First-principles data

We ran r2SCAN+U on TlFeCrO$_5$ in No. 46 and found that its E$_{form}$ is -1.5 eV per atom.

We ran r²SCAN on orthorhombic perovskite SrMoO$_3$ in No. 74 and found that its density ρ is 6.09 g cm⁻³, its energy relative to the most stable decomposition products is -8 meV/atom, its crystal binding energy relative to isolated atoms is 5.83 eV per atom and its total DOS at the Fermi energy is 0.30 per eV per atom. Measurements on SrMoO3 (perovskite, Pm-3m) find a density of 6.12 g/cm³ (from unit-cell volume).

When CaPt$_2$O$_4$ in No. 131 is calculated with GGA-PBEsol, the density ρ is 9.04 g cm⁻³ and the total DOS at the Fermi energy is 0.78 per eV per atom.

We ran PET-OMat-S (machine-learned potential) on InAl$_2$Sb$_2$As in No. 119 and found that its minimum optical phonon frequency ω$_{min}$ at the Γ point (imaginary modes negative) is 47.86 cm-1, its Tr(κ$_L$)/3 at room temperature is 10.67 W m-1 K-1, its lattice thermal conductivity perpendicular to the c axis at room temperature is 12.26 W m-1 K-1 and its average κ$_L$ at room temperature (isotopically pure) is 10.74 W m-1 K-1.

We ran r²SCAN on Bi$_2$O$_2$(SeO$_3$) in No. 9 and found that its density ρ is 8.19 g cm⁻³ and its crystal binding energy relative to isolated atoms is 3.80 eV per atom.

When ThAu$_2$ in No. 191 is calculated with r²SCAN, the density ρ is 15.23 g cm⁻³, the energy relative to the most stable decomposition products is -62 meV/atom, the crystal binding energy relative to isolated atoms is 5.04 eV per atom and the total DOS at the Fermi energy is 0.53 per eV per atom.

We ran r²SCAN on RbTlWO$_4$ in No. 5 and found that its density ρ is 6.20 g cm⁻³, its energy relative to the most stable decomposition products is -8 meV/atom and its crystal binding energy relative to isolated atoms is 5.24 eV per atom.

When MnFe$_5$As$_3$ in No. 38 is calculated with GGA-PBE, the density ρ is 8.12 g cm⁻³, the energy relative to the most stable decomposition products is 68 meV/atom, the crystal binding energy relative to isolated atoms is 4.24 eV per atom and the total DOS at the Fermi energy is 0.98 per eV per atom.

When ThRhBi in No. 186 is calculated with HSE, the calculated min. direct gap is 0.25 eV.

We ran VASP (PBEsol with hybrid band edges) on silicon (dopant: boron, concentration: 10^19.15 atoms/cm³, growth temperature: 1200 °C) and found that its log₁₀(p/cm⁻³) is 19.15, its acceptor level measured from the valence-band edge is 0.0274 eV and its chemical potential excess over saturation is -0.377 eV.

We ran r2SCAN+rVV10 on BaGa$_2$SnSe$_6$ in No. 1 and found that its density ρ is 5.22 g cm⁻³, its energy relative to the most stable decomposition products is 25 meV/atom and its crystal binding energy relative to isolated atoms is 3.80 eV per atom. In the lab, BaGa2SnSe6 (trigonal, R3) shows a density of 5.253 g/cm³ (153 K, calculated from X-ray cell).

When CaSnO$_3$ in No. 38 is calculated with LDA, the calculated energy band gap is 1.6 eV. In the lab, CaSnO3 (Pnma) shows a band gap of 4.4 eV (powder, diffuse reflectance).

We ran GGA-PBE on Ti$_9$O in No. 8 and found that its density ρ is 4.64 g cm⁻³, its crystal binding energy relative to isolated atoms is 5.61 eV per atom and its total DOS at the Fermi energy is 0.96 per eV per atom.

We ran r²SCAN on SrPt$_2$GeSi in No. 107 and found that its density ρ is 9.98 g cm⁻³, its crystal binding energy relative to isolated atoms is 5.20 eV per atom and its total DOS at the Fermi energy is 0.49 per eV per atom.

We ran r2SCAN+U fit to orders, Monte Carlo on Rb$_2$CoFeO$_4$ in No. 7 (transition: Curie) and found that its T$_C$ (energy-mapping method) is 792 K.

When Rb$_2$HfF$_6$ in No. 164 is calculated with HSE, the magnetic moment per atom is 0.0 μB/atom.